Calculated properties

Crystal, Space group, System, Functional, Average volume per atom [Å3/atom], lab value
Y2RhGe3, Pmm2, -, r²SCAN, 20, -
NaSbO3, I41, -, r²SCAN, 16, NaSbO3 (R-3): volume 12.92 Å³/atom (diffraction)
zirconium titanium silicide (ZrTi3Si4), Pmmn, -, r²SCAN, 16, -
SnGeO4, Cmmm, -, r2SCAN+rVV10, 11, -
AlBP2, P3m1, at 6 gigapascals, PBEsol, 15, -
Ni3CuAl4, P4/mmm, -, optPBE-vdW, 12, -
AgHg2BSe4, I-4, -, HSE06, 24, -
Zr2CoNi, Amm2, -1% uniaxial strain along [001], PBEsol, 16, -